Zn2Rh3Si2 [R-3m, No. 166]
functional: r2SCAN
shear modulus μ: 57.3 GPa
elastic modulus (E): 155 GPa
transverse contraction ratio: 0.35
ρ: 8.37 g cm⁻³
B: 175 GPa
A_U: 0.19

AlxGa1−xAs (x = 0.1875)/In0.4375Ga0.5625As0.5P0.5, pseudomorphic on GaAs(001)
functional: HSE06+SOC
conduction band offset E_c(In0.4375Ga0.5625As0.5P0.5) − E_c(Al0.1875Ga0.8125As): -0.206 eV
valence band offset E_v(Al0.1875Ga0.8125As) − E_v(In0.4375Ga0.5625As0.5P0.5): 0.024 eV
calculated E_g(Al0.1875Ga0.8125As): 1.534 eV
calculated E_g(In0.4375Ga0.5625As0.5P0.5): 1.352 eV

Ta2TiScC4 [P2/m, No. 10]
functional: r2SCAN
calculated band gap: 0.00 eV

RhNb5 [Cmmm, No. 65]
functional: r2SCAN
colour parameter L*: 85
redness (a*): 1
b*: 7
C* (CIELAB color): 7

SnBa3Te4 [P4/mmm, No. 123]
functional: r2SCAN+rVV10
normalized first moment of the occupied Te 5s projected density of states about the VBM: -9.84 eV
Te 5p orbital occupancy per atom: 5.2
normalized first moment of the occupied Te 5p projected density of states about the VBM: -1.41 eV

double perovskite FeSr2SbO6 [P21/c, No. 14], at 300 K
functional: r2SCAN+U
grain-interior phonon thermal conductivity parallel to a at 100 nm grain size: 2.6 W/m·K
intragrain lattice thermal conductivity along b for a grain size of 100 nm: 2.8 W/m·K
κ_L ∥ c (within one 100 nm grain): 2.5 W/m·K

Zn5Se4Te [I-4m2], +2% biaxial strain in the (100) plane, other dimensions held
functional: r2SCAN+D4
calculated band gap: 1.37 eV

TiSi2-type RuAl2 (001) covered by fcc Al (100)
functional: r2SCAN+rVV10 with HSE06 band edges
remark: this method failed a lab check: a barrier's change between two metals on one substrate
Schottky barrier to the conduction band: 0.530 eV
Schottky barrier to the valence band: 0.0636 eV

BiY2O2 [I4/mmm, No. 139], neutral oxygen vacancy, O-rich
functional: r2SCAN
unrelaxed defect formation energy: 6.77 eV

NbTi3S8 [R-3m, No. 166]
functional: r2SCAN+rVV10
imaginary part of the dielectric constant due to interband transitions at 0.5 eV: 2.6
imaginary part of the dielectric constant due to interband transitions at 0.75 eV: 6.1
imaginary part of the dielectric constant due to interband transitions at 1 eV: 7.2
imaginary part of the dielectric constant due to interband transitions at 1.25 eV: 7.5
imaginary part of the dielectric constant due to interband transitions at 1.5 eV: 9.3
imaginary part of the dielectric constant due to interband transitions at 2 eV: 13

RuMn2Sr6O12 [C2/m, No. 12]
functional: r2SCAN+U
second-order elastic constant C44: 68.0 GPa
second-order elastic constant C55: 67.6 GPa
second-order elastic constant C66: 41.7 GPa
second-order elastic constant C15: -0.1 GPa
second-order elastic constant C25: 0.1 GPa
second-order elastic constant C35: 0.2 GPa

Ga11NiLa [C2/m, No. 12]
functional: r2SCAN
Drude plasma frequency: 5.39 eV
v_F,rms: 7.42 ×10⁵ m/s
ρλ: 13.5 ×10⁻¹⁶ Ω m²
smallest principal plasma frequency: 4.87 eV
highest plasma frequency ω_p in any direction: 5.71 eV
resistivity scaling figure of merit ρλ for the best axis: 12.5 ×10⁻¹⁶ Ω m²

Cs2SbCl4F2 [P-1, No. 2]
functional: HSE06
maximum absolute local magnetic moment on Sb (atomic-sphere integration): 0.13 μB
maximum absolute local magnetic moment on Cl (atomic-sphere integration): 0.11 μB

ordered In0.75Ga0.25P [P-43m, No. 215], magnesium substituting for gallium, in the growth that favours it most
functional: r2SCAN with HSE06 band edges
ΔE_f(q = 0) with the Fermi energy at the VBM: 1.01 eV
ΔE_f(q = -1) with the Fermi energy at the VBM: 1.06 eV

Zn(H2PO2)2·H2O [P21/c, No. 14]
functional: r2SCAN
average volume per atom: 10.3 Å³ per atom
measured: volume 10.27 Å³/atom (diffraction)

Sr2CuP2O8 [C2/m, No. 12], at 600 K
functional: r2SCAN
frequency below which phonons contribute 50% of κ_L in 100 nm grains: 70 cm⁻¹
frequency below which phonons contribute 90% of κ_L in 100 nm grains: 442 cm⁻¹

SrSbSe3 [P212121, No. 19]
functional: r2SCAN+rVV10 shifted to the HSE06 gap
refractive index in the long-wavelength limit: 3.47
electronic dielectric constant: 12.0
n(589 nm): 4.47
zero-frequency electronic birefringence Δn(0): 0.862
optical birefringence at 589 nm: 2.124
lowest photon energy with direct absorption coefficient α_dir ≥ 1 μm⁻¹: 1.20 eV

InZn2TeO6 [C2/c, No. 15]
functional: r2SCAN
effective electron mass at 18° to the [10−1] direction: 1.0 m_0
electron mass parallel to the b-axis: 2.6 m_0
effective electron mass at 13° to the [101] direction: 2.7 m_0

In3AgSb2Te2 [P-4m2, No. 115]
functional: r2SCAN+rVV10
Ag–Te nearest-neighbor distance: 2.77 Å
In–Sb nearest-neighbor distance: 2.81 Å

CrMgF5 [Immm, No. 71]
functional: r2SCAN+U
energy separation to the next valence band of the same spin: 0.00 eV

LiB3C3N2 [Pnma, No. 62], (001) face
functional: r2SCAN
γ_surf: 0.30 J m⁻²

AlPdPt6 [P4/mmm, No. 123], neutral platinum-on-aluminum antisite defect, 32-atom cell, from the pure elements
functional: AM05
remark: doubtful: it includes the strain energy of another functional's geometry
energy of formation: 2.68 eV

Al2ScLuO6 [Pmc21, No. 26]
functional: r2SCAN
shear modulus μ: 128 GPa
elastic modulus (E): 323 GPa

RuSi64 [P-43m, No. 215]
functional: r2SCAN
convex hull distance ΔE_hull: 50 meV/atom
cohesive energy: 4.67 eV per atom
ρ: 2.44 g cm⁻³

RuCu2O5 [P4mm, No. 99]
functional: HSE06
maximum absolute local magnetic moment on Cu (atomic-sphere integration): 0.71 μB

DyNaSiO4 [Pnma, No. 62]
functional: r2SCAN
remark: 4f levels left out
convex hull distance ΔE_hull: 0.0 meV/atom
ρ: 5.03 g cm⁻³

Al2Ni3Nb [P4/mmm, No. 123]
functional: r2SCAN
imaginary part of the dielectric constant due to interband transitions at 3 eV: 13
imaginary part of the dielectric constant due to interband transitions at 5 eV: 12

ordered Ba0.125Sr0.75Ca0.125 [C2/m, No. 12]
functional: r2SCAN
bulk modulus B_0: 12 GPa

ZnHgPbTe3 [I4mm, No. 107], at 1 GPa
functional: r2SCAN
average volume per atom: 28.5 Å³ per atom

Ta2SrBaO7 [Immm, No. 71]
functional: r2SCAN
Pugh's ratio B/G: 1.73
P-wave velocity V_P: 5.64 km s⁻¹
v_t: 3.22 km s⁻¹
v_m: 3.58 km s⁻¹
characteristic Debye temperature Θ: 438 K
κ_min: 1.1 W/m·K

Bi2TeO6 [Cmce, No. 64], (001) face, terminated by a half layer of O, with O beneath, from the bulk band edges
functional: HSE06
CBM depth below vacuum: 4.97 eV

Nb7Co6 [R-3m]
functional: GAM
E_form: -0.03 eV per atom